Simulation summary

WAlN2 in P3m1 by HSE03 -> near-Fermi-level density of states (DOS, window half-width ≈ 0.4 eV) 0.195 states/eV per atom
GaMg₂PN₄ in Pmn2₁, T/K = 600 by r2SCAN -> force from third-order IFCs as % of that from second-order IFCs at classical thermal displacements 18, % of heat-carrying phonon scattering from 4ph processes 5, percentage of κ_lat carried by phonon coherences 2
NbMg₂LaN₄ in Pmn2₁ by r2SCAN -> high-frequency dielectric constant 5.67, ionic part of the relative permittivity 8.00, refr. index 2.38, optical anisotropy Δn 0.157, sub-gap reflectivity R 0.167, αel 17.5 Å³ per formula unit
hafnium titanate (HfTiO₄) in P1̄, Nb_Ti defect by r²SCAN with HSE06 band edges -> number of unpaired electrons per defect of charge +1 0.00, number of unpaired electrons per defect of charge 0 1
Au₁₁Ag₄Ni in I4/mmm by r2SCAN -> volume 17 Å3/atom
Ru₂LaGeN in Cmcm by HSE06 -> calculated E_gap 0.0 eV
PtAu2Cu4 in I4/mmm by MACE-MPA-0 (machine-learned potential) -> ΔEf 0.0 eV per atom
Al₅Sr₃P in Amm2 by r2SCAN -> volume 26 Å3/atom
PtAcH₂ in R3̄m by r2SCAN -> spectral reflectance R(λ) at 450 nm 12 %, spectral reflectance R(λ) at 550 nm 26 %, spectral reflectance R(λ) at 633 nm 55 %, spectral reflectance R(λ) at 650 nm 55 %
tetracobalt nitride (Co₄N) in Pm3̄m, uniaxially strained by +2% along [111], zero transverse strain by rSCAN -> magnetic moment 1.4 μ_B/atom
PaNiCaS₄ in P2₁/m by r2SCAN -> Ca 3d contribution to N(EF) in states per eV per Ca atom 0.017, Ni 3d contribution to N(EF) in states per eV per Ni atom 0.48, Pa 6d contribution to N(EF) in states per eV per Pa atom 0.050, Pa 5f contribution to N(EF) in states per eV per Pa atom 0.48, S 3p contribution to N(EF) in states per eV per S atom 0.12
C₁₀H₇NS in P1̄ by r²SCAN+rVV10 -> 44 component of the elastic stiffness tensor in Voigt notation 6.3 GPa, 55 component of the elastic stiffness tensor in Voigt notation 5.6 GPa, 66 component of the elastic stiffness tensor in Voigt notation 5.0 GPa, 14 component of the elastic stiffness tensor in Voigt notation 0.4 GPa, 15 component of the elastic stiffness tensor in Voigt notation 0.0 GPa, 16 component of the elastic stiffness tensor in Voigt notation -1.1 GPa
Zn₃Ni₄Mn₂ in P3̄m1 by r2SCAN -> imaginary part of the interband dielectric function at 0.5 eV 35, imaginary part of the interband dielectric function at 0.75 eV 23, imaginary part of the interband dielectric function at 1 eV 17, imaginary part of the interband dielectric function at 1.25 eV 15, imaginary part of the interband dielectric function at 1.5 eV 16, imaginary part of the interband dielectric function at 2 eV 16
hafnium (Hf) in R3̄m by r2SCAN -> near-Fermi-level density of states (DOS, window half-width ≈ 0.2 eV) 0.916 states/eV per atom, mean Fermi speed 3.976 10⁵ m/s
AlWIr₂ in P4/mmm by r2SCAN -> average Bader charge of Ir -1.63 e, average Bader charge of W 1.01 e, average Bader charge of Al 2.26 e
V₄NiCuO₁₂ in C2, (100) surface, 4 O termination above 2 V and O by r²SCAN+U -> isotropic part of the surface stress tensor (positive for tension) 0.8 N/m
IrNiMnNb in Pmmm by r2SCAN -> size of the Mn NMR quadrupolar coupling CQ 16.1 MHz, maximum manganese nuclear quadrupole resonance (NQR) frequency 4.83 MHz, nickel electric field gradient (Vzz) -0.45 ×10²¹ V/m², size of the Ni NMR quadrupolar coupling CQ 1.75 MHz, maximum nickel nuclear quadrupole resonance (NQR) frequency 0.879 MHz
demicheleite-(Cl) (bismuth sulfochloride) in Pnma by r²SCAN+rVV10 -> size of the S NMR quadrupolar coupling CQ 7.13 MHz, maximum sulfur nuclear quadrupole resonance (NQR) frequency 3.87 MHz, chlorine electric field gradient (Vzz) -8.31 ×10²¹ V/m², electric field gradient asymmetry η at the chlorine nucleus 0.24, size of the Cl NMR quadrupolar coupling CQ 16.4 MHz, maximum chlorine nuclear quadrupole resonance (NQR) frequency 8.28 MHz
CrCuCsF₆ in Imma by r²SCAN+U -> magnetic moment 0.0 μ_B/atom
AgTlS in Pnma by r2SCAN -> energy above the convex hull 13 meV/atom, E_coh per atom 2.92 eV per atom, density ρ 7.84 g/cm³, E_form (SOC) -0.242 eV per atom [experimental value: formation enthalpy -72.91 kJ/mol (298 K, EMF)]
Ca2MgPd2 in Immm, neutral Mg vacancy, Mg-rich by r2SCAN -> E_form 1.4 eV
BeZnS2 in R3m, +1.6% biaxial strain in the (0001) plane, other dimensions held by DD-RSH-CAM -> calculated E_gap 4.6 eV
Bi₃AsTe₆ in R3m, free carriers (electrons) by r²SCAN + SOC (remark: The undoped crystal's own electrons and holes change the coefficient by 10 μV/K or more up to 10¹⁹ per cm³ at 300 K, up to 10¹⁹ at 600 K and up to 10²⁰ at 900 K, and the second set's often at heavier doping and lower temperature too. Those values, of which some even have their sign reversed, hang on the gap, and on giving electrons and holes the same relaxation time. r2SCAN usually makes a gap too narrow. HSE06 gives these bands a gap of 0.07 eV) -> maximum power factor per unit relaxation time (PF/τ) at room temperature 4.7 ×10¹⁰ W/(m K² s)
Ag2SnTe2S in Cmc21 by HSE06 -> calculated E_gap 0.6 eV